DFT results

Crystal, Symmetry, System, Functional, Remark, Result, lab value
MgCa3O4, Pmmm, -, DFT (r2SCAN), -, B/G ratio 1.45; longitudinal sound velocity 8.41 km/s; transverse wave speed cT 5.04 km/s; average speed of sound 5.58 km/s; characteristic Debye temperature Θ 711 K; κ_min 1.9 W/(m·K), -
melt-quenched amorphous Ge44Sb5Te28Se23 (at.%), -, -, r²SCAN with HSE06's shift, a learned potential made the glass, refractive index at a wavelength of 1550 nm 4.295, -
PuNpN3, C2/m, -, DFT (r2SCAN), -, number of electrons in occupied 5f states per Pu atom 5.0; occupied Pu 5f band center relative to the Fermi level -1.69 eV; number of electrons in occupied 2p states per N atom 3.6; occupied N 2p band center relative to the Fermi level -3.25 eV, -
amorphous W53Zr28Al14Cu5, -, -, DFT (r2SCAN), a learned potential made the glass, specific heat capacity in the harmonic approximation at 100 K 0.127 J/(g K); specific heat capacity in the harmonic approximation at 150 K 0.156 J/(g K); specific heat capacity in the harmonic approximation at 200 K 0.169 J/(g K); specific heat capacity in the harmonic approximation at 250 K 0.177 J/(g K); specific heat capacity in the harmonic approximation at 300 K 0.181 J/(g K); specific heat capacity in the harmonic approximation at 400 K 0.186 J/(g K), -
RhHf2As, P2_1/m, -, DFT (r2SCAN), -, number of electrons in occupied 4p states per As atom 3.8; occupied As 4p band center relative to the Fermi level -4.29 eV, -
MoLa2O6, I4_1/acd, small hole polaron, DFT (r2SCAN), -, trapping energy E_trap 0.57 eV; trap level above the valence band edge 1.66 eV; lattice distortion energy 1.09 eV; hopping energy barrier E_hop 0.03 eV, -
Rh, Cmcm, -, DFT (r2SCAN), -, "ωp 5.26 eV; vF,rms 3.24 ×10⁵ m/s; figure of merit ρ0λ 6.42 ×10⁻¹⁶ Ω m²; smallest principal plasma frequency 4.14 eV; maximum plasma frequency 6.64 eV; ρ × λ (best axis) 4.66 ×10⁻¹⁶ Ω m²", "Rh (Fm-3m): plasma energy 5.19 eV (from infrared Drude fit, optical), product of resistivity and mean free path 4.5 10⁻¹⁶ Ω m² (film, by Fuchs' model, Fuchs-Sondheimer fit of resistivity against thickness)"
RuLi2TeO6, Pnn2, -, DFT (r2SCAN), -, net magnetic moment μ 0.20 μB/atom, -
ScLa3O6, R-3, n-type conduction, HSE06+SOC, -, "S (600 K, doping 1e+18 cm⁻³) -656 uV/K; S (600 K, doping 1e+19 cm⁻³) -460 uV/K; S (600 K, doping 1e+20 cm⁻³) -284 uV/K; S (600 K, doping 1e+21 cm⁻³) -158 uV/K", -
CaBi2O4, C2/m, "Pb on Bi's site, in the growth that favours it most", r²SCAN with HSE06 band edges, -, formation energy at the VBM for charge state 0 0.97 eV; formation energy at the VBM for charge state -1 2.15 eV, -
UTl2S2F2, C2/m, -, r²SCAN+rVV10, -, electron effective mass 0.68 m_0, -
Mg3ZnO4, P-43m, at 300 K, DFT (r2SCAN), -, ω at 50% κph accumulation (100 nm grains) 160 cm^-1; ω at 90% κph accumulation (100 nm grains) 304 cm^-1, -
delta-Al3Pd2, -, "(01-11) facet, top layer Al, then Pd", DFT (r2SCAN), -, workfunction 4.42 eV, -
InGa2Te3, C2/m, "temperature: 900, bands: hse06, doping: 19", "Boltzmann transport with scattering in proportion to the density of states (r²SCAN's bands fitted to HSE06's, with spin-orbit coupling)", -, "n-type Seebeck coefficient S (10¹⁹ cm⁻³, 900 K, DOS-proportional scattering) -335 uV/K; thermoelectric power for 10¹⁹ holes/cm³ at 900 K in the DOS scattering model 389 uV/K", -
Ga2Pd4YLa, Pmc2_1, -, DFT (r2SCAN), -, electric field gradient Vzz at La -5.76 ×10²¹ V/m²; La quadrupolar asymmetry parameter ηQ 0.19; magnitude of the La quadrupole coupling constant 28.7 MHz; highest nuclear quadrupole resonance frequency of lanthanum 6.13 MHz; electric field gradient Vzz at Y -4.23 ×10²¹ V/m²; Y quadrupolar asymmetry parameter ηQ 0.61, -
HgRa2F6, Immm, -, DFT (r2SCAN), -, formation enthalpy -3.20 eV atom⁻¹, -
Pt3Rh4W2, C2/m, -, DFT (r2SCAN), -, ε2 at 3 eV excluding the intraband (Drude) term 24; ε2 at 5 eV excluding the intraband (Drude) term 7.8, -
Cr2Ir, Fd-3m, -, PET-OMAD-S (machine-learned potential), -, mean atomic volume 12.0 Å³/atom, -
InGaZnO4, P2/m, "V migration by the interstitial mechanism, ordered crystalline, charge +4, unpaired electrons: 1", DFT (r2SCAN), "In r2SCAN a form with the displaced host atom further from the guest, or the host further rearranged, lies up to 0.4 eV below the lowest compact form", Em along [0 1 0] 1.29 eV, -
BaSm2ZnO5, Pnma, on the r2SCAN+rVV10 structure, DFT (r2SCAN), "of the electrons alone, at long wavelengths", refr. index 2.08; refractive index anisotropy (Δn) 0.0281, -
ordered MgS0.8Te0.2, I-4m2, +1.5% biaxial strain in the (001) plane, DFT (PBEsol), -, E(ε) − E(0) 1.235 meV atom⁻¹; average in-plane stress (tensile positive) 0.525 GPa, -
RuRh5Ga6, Immm, -, DFT (r2SCAN), -, mean Ru Bader volume 16.3 Å³; mean Rh Bader volume 16.2 Å³; mean Ga Bader volume 10.7 Å³, -
PrRuGe, P4/nmm, -, hybrid DFT (HSE06), -, computed band gap 0.00 eV, -
NaAlSe2O8, C2/m, -, r²SCAN shifted to the HSE06 gap, -, optical absorption edge at 1 μm⁻¹ (direct transitions only) 5.94 eV; computed blueshift of the absorption onset from the bandgap 0.60 eV; optical absorption edge at 10 μm⁻¹ (direct transitions only) 6.70 eV; direct optical absorption coefficient α at λ = 589 nm 0.00 per μm; ideal solar cell efficiency for a 0.5 μm thick absorber with direct absorption only 0.0 %, -
C9H7I2Mo, P-1, -, r²SCAN+SOC, -, valence-band spin splitting 0.00 meV; linear-in-k valence-band spin-splitting parameter 0.00 eV Å; spin-orbit-induced spin splitting in the conduction band 0.00 meV; CB spin-splitting coefficient α 0.00 eV Å, -
Li3NpPu2Te6, C2/m, -, r²SCAN+rVV10, -, number of electrons in occupied 6d states per Np atom 2.0; number of electrons in occupied 5f states per Np atom 4.2; occupied Np 5f band center relative to the valence band maximum -0.69 eV; number of electrons in occupied 6d states per Pu atom 2.1; number of electrons in occupied 5f states per Pu atom 5.4; occupied Pu 5f band center relative to the valence band maximum -0.95 eV, -
C10H8N6Se2Zn, Cmce, "(001) facet, top layer Se, then 2 H, C2N2 (out of C2N3), C, C4H4, C2N3, 2 H and Zn, from the bulk band edges", r²SCAN+rVV10, -, surface electron affinity (EA) 4.13 eV, -
Np3PbCs3S8, R-3m, -, r²SCAN+rVV10, -, density of electronic states at εF 0.30 per eV per atom, -
bixbyite La2O3, -, -, DFT (r2SCAN), -, net magnetic moment μ 0.00 μB/atom, -
C16H13N3O5, P2_1, -, r²SCAN+rVV10, -, energy above the ground-state hull 459 meV atom⁻¹; E_coh per atom 4.97 eV atom⁻¹; ρ_calc 1.54 g/cm^3, -
NbTa12Bi3O36, P1, -, DFT (r2SCAN), -, bulk modulus 90 GPa, -
CrMo2Si, Ama2, -, DFT (r2SCAN), -, ⟨μ_spin(Cr)⟩ including induced moments 0.87 μ_B, -